Calculated properties

| Crystal | Symmetry | System | Functional | Remark | Result | experiment |
|---|---|---|---|---|---|---|
| Zn2Pt2YSr | P-3m1 | - | DFT-PBEsol | - | calculated band gap 0.00 eV | - |
| Sn2VS4Se2 | C2/m | sheet, 2 layers | r2SCAN+D3(BJ) | - | cleavage energy 0.31 J/m2 | - |
| zircon-type YbAsO4 | - | +1.5% uniaxial strain along [001] | MACE-MPA-0 (machine-learned potential) | - | volume 14.3 Å³/atom | unstrained YbAsO4 (I41/amd): volume 12.64 Å³/atom (293 K, diffraction) |
| Ba2CdH6P4O16 | P21/c | (0 1 1) surface, BaHO2 termination above HO, from the bulk band edges | DFT-HSE06 | - | surface ionization energy 7.74 eV | - |
| Mn23B6 | Fm-3m | (1 1 1) surface | DFT-r2SCAN | - | surface energy 1.94 J/m2 | - |
| Ru6CoV5 | Cmmm | 99Ru Mössbauer spectrum | DFT-r2SCAN | - | mean isomer shift against Ru metal 0.04 mm/s | - |
| Al2B6N5P3 | P3m1 | +2% uniaxial strain along [1-100] | DFT-r2SCAN | - | median energy of the optical transitions 7.560 eV; energy relative to the unstrained cell 2.880 meV/atom; uniaxial stress, positive in tension 2.722 GPa | - |
| CuNi2Nb | P4/mmm | - | HISS | - | bulk modulus 193 GPa | - |
| Sc2(SeO3)2(SeO4) | P21/c | - | DFT-r2SCAN | - | highest phonon frequency 975 cm-1; highest longitudinal phonon frequency at gamma 975 cm-1; mean phonon frequency 387 cm-1; Debye temperature of the mean phonon frequency 743 K; widest phonon gap 78 cm-1; zero point energy 72.0 meV/atom | - |
| TiZn2/β-Ga2O3(-201) | - | - | DFT-r2SCAN | - | interface energy -2.14 J/m² | - |
| Au9Ag2Ba | R-3m | - | DFT-r2SCAN | - | volume 20.5 Å³/atom | - |
| NiMo2W | I4/mmm | - | PET-OMat-S (machine-learned potential) | without LO-TO splitting | top optical phonon 223 cm-1 | - |
| GaInCuAgTe4 | I-4 | Sn_In center, in the growth that favours it most | r2SCAN+rVV10 with HSE06 band edges | - | formation energy with Fermi level at valence band top (charge +1) 0.10 eV; formation energy with Fermi level at valence band top (charge 0) 0.78 eV; formation energy with Fermi level at valence band top (charge -1) 1.79 eV | - |
| zirconium hafnium lanthanum oxynitride glass (Zr0.58Hf0.27La0.15O1.216N0.473) | - | - | r2SCAN+rVV10 | a learned potential made the glass | density 6.81 g/cm³ | - |
| Mo2ZrO8 | Pmn21 | - | r2SCAN shifted to the HSE06 gap | - | refractive index at long wavelengths 1.92; electronic permittivity 3.67; refractive index at 589 nm 1.97; birefringence at long wavelengths 0.018; birefringence at 589 nm 0.018; Abbe number 24 | - |
| La5CaN6 | C2/m | neutral Va_La center, site 4h at 0 0.16 0.5, La-rich | DFT-r2SCAN | - | unrelaxed formation energy 9.11 eV | - |
| Ru6TaY5 | Immm | - | DFT-r2SCAN | metallic, and in good metals electrons carry most of the heat | bulk over shear modulus 2.24; longitudinal sound speed 4.88 km/s; transverse sound speed 2.58 km/s; mean sound speed 2.88 km/s; Debye temperature 323 K; minimum lattice thermal conductivity 0.79 W/(m K) | - |
| Y3Rh2Ge | Pnma | - | DFT-r2SCAN | - | energy of formation -0.81 eV/atom | - |
| Ca2Sc3Pt4 | P21/c | - | DFT-r2SCAN | - | states at the Fermi level 0.54 per eV per atom | - |
| CuAlSnS4 | Imma | - | r2SCAN+SOC | The undoped crystal's own electrons and holes change the coefficient by 10 μV/K or more up to 10¹⁸ per cm³ at 600 K and up to 10¹⁹ at 900 K, and the second set's often at heavier doping and lower temperature too. Those values, of which some even have their sign reversed, hang on the gap, and on giving electrons and holes the same relaxation time. r2SCAN usually makes a gap too narrow. HSE06 gives these bands a gap of 1.46 eV | undoped Seebeck coefficient (a, 600 K) -150 μV/K; undoped Seebeck coefficient (a, 900 K) -178 μV/K; undoped Seebeck coefficient (b, 600 K) -213 μV/K; undoped Seebeck coefficient (b, 900 K) -203 μV/K; undoped Seebeck coefficient (c, 600 K) -189 μV/K; undoped Seebeck coefficient (c, 900 K) -196 μV/K | - |
| rock-salt BaO | Fm-3m | - | revPBE+D3 | - | highest phonon at Γ with LO-TO splitting 394 cm⁻¹; LO phonon at Γ 394 cm⁻¹ | zone-centre LO phonon 440 cm⁻¹ |
| K2Li2SSe | P4mm | - | DFT (LDA) | - | volume 21.2 Å³/atom | - |
| PdBi2 | Fm-3m | - | WC+SOC | - | calculated band gap 0.00 eV | PdBi2 (C2/m): band gap 0 eV (a metal, no gap) |
| wolframite-type MoMgO4 | - | Co_Mg center, in the growth that favours it most | r2SCAN with HSE06 band edges | further charges may be stable | formation energy with Fermi level at valence band top (charge +3) -3.49 eV; formation energy with Fermi level at valence band top (charge +2) -2.81 eV; formation energy with Fermi level at valence band top (charge +1) -1.83 eV | - |
| RuCoCe2 | Pmmn | - | DFT-r2SCAN | - | mean Bader basin volume (Ce) 21.3 Å³; mean Bader basin volume (Co) 17.8 Å³; mean Bader basin volume (Ru) 23.2 Å³ | - |
| monolayer PdS2 on Pt3Sn(111) | - | - | r2SCAN+rVV10 | - | unrelaxed work of separation 1.029 J/m²; spacing 2.459 Å; work function of the contact 5.120 eV; change of vacuum level on adding the sheet -0.412 eV | - |
| Hf2Se | P63/mmc | - | DFT-HSE06 | - | density of states within about 0.2 eV of the Fermi level 0.316 states/eV per atom; shear modulus (Hill average) 75.34 GPa; Young's modulus (Hill average) 188.5 GPa; elastic constant C11 189.4 GPa; elastic constant C12 83.16 GPa; elastic constant C13 82.58 GPa | - |
| GaMgAs | C2 | - | DFT-HSE06 | - | calculated least direct gap 0.65 eV; calculated band gap with spin-orbit coupling 0.51 eV | - |
| PuCa2Na3O6 | C2/m | - | r2SCAN+U | - | field gradient Vzz (Ca) 2.40 ×10²¹ V/m²; field gradient's asymmetry (Ca) 0.10; quadrupole coupling size (Ca) 2.36 MHz; highest NQR line (Ca) 0.506 MHz | - |
| Ga8Pt3Y3 | C2/m | - | DFT-r2SCAN | - | permittivity at 633 nm (ε1) -1.5; permittivity at 633 nm (ε2) 25 | - |
| V8C6Se | Immm | no spin | DFT-r2SCAN | - | density 5.90 g/cm³; cohesive energy 6.09 eV/atom; states at Fermi level 0.478 per eV per atom | - |
| Nb4OTe9I4 | C2/c | - | r2SCAN+rVV10 | - | field gradient Vzz (O) 2.21 ×10²¹ V/m²; field gradient's asymmetry (O) 0.27; quadrupole coupling size (O) 1.37 MHz; highest NQR line (O) 0.404 MHz | - |